Calculated properties

According to PET-OMAD-S (machine-learned potential), gamma-titanium aluminide (P4/mmm, tetragonal) (uniaxially strained by -0.8% along [110]) has a mean atomic volume of 15.7 Å3/atom.
According to r2SCAN+D3(BJ), an ultrathin sheet of Bi3SbTe6 (Cm, monoclinic) (thickness of 2 layers) has a cleavage energy of 0.31 J/m^2.
At the HSE level, orpiment (arsenic(III) sulfide) shows a theoretical direct gap E_g^dir of 2.94 eV. When As2S3 (phase not stated) is measured, the smallest direct gap is 2.9 eV (single crystal, optical absorption and reflectivity).
According to r2SCAN+U, LiFeP2O7 (C2) has a magnetic moment of 0.00 Bohr magnetons per atom.
At the GGA-PBE level, zinc-blende CdTe (F-43m) (at 3 GPa) shows a mean atomic volume of 33.8 Å3/atom. Experimentally, CdTe (F-43m) at ambient pressure has a volume of 34.01 Å³/atom (diffraction).
According to r²SCAN, rubidium tetrafluoroaluminate (RbAlF4) (P4/mbm, tetragonal) has a mean atomic volume of 13.7 Å3/atom. Measurements on it find a volume of 13.74 Å³/atom (diffraction).
At the GGA-PBE level, ErPdTl (P-62m, hexagonal) shows a density of 11.92 g/cm^3, a decomposition energy (negative if stable) of 25 meV per atom and a D(E_F) of 0.82 per eV per atom.
At the HSE level, calcium acetylide-II shows a magnetic moment of 0.00 Bohr magnetons per atom.
According to r²SCAN, Gd3Pt4Si4 (Immm, orthorhombic) (remark: the magnetic order is undecided) has a highest magnetic moment on any atom of 7.10 μB, a magnetization of 0.00 T, a Fermi-level spin polarization magnitude of 0.0 % and an energy change from FM to the most stable non-FM ordering of -1 meV per magnetic atom.
At the r2SCAN+rVV10 level, CaBeB (P-6m2) shows a formation enthalpy of 0.19 eV per atom.
At the HSE level, RbHf2N3 (I4/mmm, tetragonal) shows a mean atomic volume of 15.6 Å3/atom.
According to r²SCAN, La2Rh3IrSi4 (Ibam, orthorhombic) has a density of 8.40 g/cm^3, a decomposition energy (negative if stable) of 1 meV per atom, an E_coh per atom of 6.13 eV per atom and a D(E_F) of 0.47 per eV per atom.
According to r2SCAN+rVV10, Cd2SiO4 (Fddd) has a mean atomic volume of 12.4 Å3/atom.
According to GGA-PBE, KLiTe (P4/nmm, tetragonal) has a magnetic moment of 0.00 Bohr magnetons per atom.
At the AM05 level, RuIrGeTi (P4mm, tetragonal) shows a mean atomic volume of 14.1 Å3/atom.
At the LDA against the same mixture level, Ba2NdBiO6 (P21/c, monoclinic) (compare: mixture) shows an energy above the competing phase assemblage in the local-density approximation of -66 meV per atom.